DFT results

Pt2Cu5Ge (Pbam); r²SCAN+SOC; electronic density of states near the Fermi level (within about 0.4 eV) 0.316 states/eV per atom
Hf2PbC (P63/mmc); r²SCAN+rVV10; compression modulus 140 GPa
Mg₃O₅V₂ (C2/m); r²SCAN+U; E_form -2.67 eV per atom
V₂Zr(10-10) (P6₃/mmc), film 4.5 angstroms in thickness; HSE12s; electronic density of states near the Fermi level (within about 0.2 eV) 0.878 states/eV per atom
Na3In3SnO8 (R-3m); DFT-r2SCAN; mean Bader atomic volume of sodium 8.3 Å³; mean Bader atomic volume of indium 12.1 Å³; mean Bader atomic volume of tin 10.0 Å³; mean Bader atomic volume of oxygen 15.7 Å³
Mg₂PtSi₂ (P4/mbm); DFT-r2SCAN; asymmetry parameter of the electric field gradient at Mg 0.98; size of the Mg NMR quadrupolar coupling CQ 3.14 MHz; highest nuclear quadrupole resonance frequency of magnesium 0.834 MHz; asymmetry parameter of the electric field gradient at Si 1
CInMgSc₂ (P4/mmm); DFT-r2SCAN; zz component of the Sc electric-field-gradient tensor in its principal axis system -11.0 ×10²¹ V/m²; asymmetry parameter of the electric field gradient at Sc 0.07; size of the Sc NMR quadrupolar coupling CQ 58.6 MHz; highest nuclear quadrupole resonance frequency of scandium 12.6 MHz; zz component of the Mg electric-field-gradient tensor in its principal axis system -3.15 ×10²¹ V/m²; asymmetry parameter of the electric field gradient at Mg 0.00
(NH₄)₂C₂O₄·H₂O (P2₁2₁2); r²SCAN+rVV10; zz component of the C electric-field-gradient tensor in its principal axis system 3.77 ×10²¹ V/m²; asymmetry parameter of the electric field gradient at C 0.24; zz component of the N electric-field-gradient tensor in its principal axis system 0.122 ×10²¹ V/m²; asymmetry parameter of the electric field gradient at N 0.54; size of the N NMR quadrupolar coupling CQ 0.060 MHz; highest nuclear quadrupole resonance frequency of nitrogen 0.053 MHz
HLi₂PSe₄ (Pmn2₁); r²SCAN shifted to the HSE06 gap; computed absorption onset energy minus bandgap 0.56 eV; E_onset (direct absorption, α = 10/μm) 3.46 eV; direct-transition absorption coefficient α(589 nm) 0.00 per μm; limiting efficiency of a 0.5-micrometre-thick solar cell based on the direct absorption spectrum 5.6 %
cubic perovskite BaO₃Zr, P-for-O substitution (P_O), with 4.17% phosphorus; DFT-HSE06; computed largest gap near EF 1.440 eV; computed energy of the lowest unoccupied state relative to the highest occupied state 1.292 eV; M_tot per cell 1 μ_B; maximum local spin moment 0.473 μ_B [measured: undoped BaO3Zr (cubic perovskite, Pm-3m): band gap 5.33 eV]
CaCoLa₂ (Pnma); DFT-r2SCAN; E_form 0.05 eV per atom
orthorhombic W₂C(010)/chalcopyrite CaGeN₂(100) interface; r²SCAN+rVV10 (remark: this method failed a lab check: work of separation); ideal work of separation 3.67 J m-2
Zr2SSe2Te (P3m1); r²SCAN+D3(BJ) (remark: without LO-TO splitting); highest optical phonon frequency at Γ 305 cm^-1
YAgSn2Se4 (P2/m); r²SCAN+rVV10; electron effective mass 0.44 m₀
Mg₂Sr₃ (P4/mbm); DFT-r2SCAN; Fermi-level density of states 0.98 per eV per atom
zeta-C₃V₄(11-20), film 4.3 angstroms in thickness; DFT-HSE06 (remark: doubtful: it includes the strain energy of another functional's geometry); surface formation energy 3.40 J m-2
NbO-type NW; DFT-PBEsol; cell volume per atom 11.4 Å³ per atom [measured: NW (P-6m2): volume 10.23 Å³/atom (diffraction)]
Hf₂N₂Zr (R-3m); DFT-r2SCAN; S11 + S12 at 0 K 2.30 1/TPa; elastic compliance S13 at 0 K -0.71 1/TPa; elastic compliance S33 at 0 K 2.95 1/TPa
VIrSn (F-43m); DFT-HSE06; computed band-gap energy 1.25 eV
1L-In2Se3-oct/1L-In2Se3-tet; r²SCAN+rVV10 with HSE06 band edges (remark: unreliable, as it has next to no gap); barrier height for electrons going from In₂Se₃-tet to In₂Se₃-oct -1.22 eV
In₄NP₂Sb (P3m1), P3m1 atomic arrangement with 30% mixed pairs; MACE-MPA-0 (machine-learned potential); energy difference ΔE with respect to the P3m1 arrangement having 40% dissimilar-atom pairs 0.156 meV atom⁻¹
AsCaMn₂O₄ (C2); r²SCAN+U; density ρ 4.43 g/cm³
MgPbSnTe₃ (C2); DFT-HSE06; computed band-gap energy 0.36 eV
Al₃AuK₂Te₆ (C2/c), temperature: 300; DFT-r2SCAN; κph ∥ c (300 K, BTE, r2SCAN) 0.25 W/(m·K)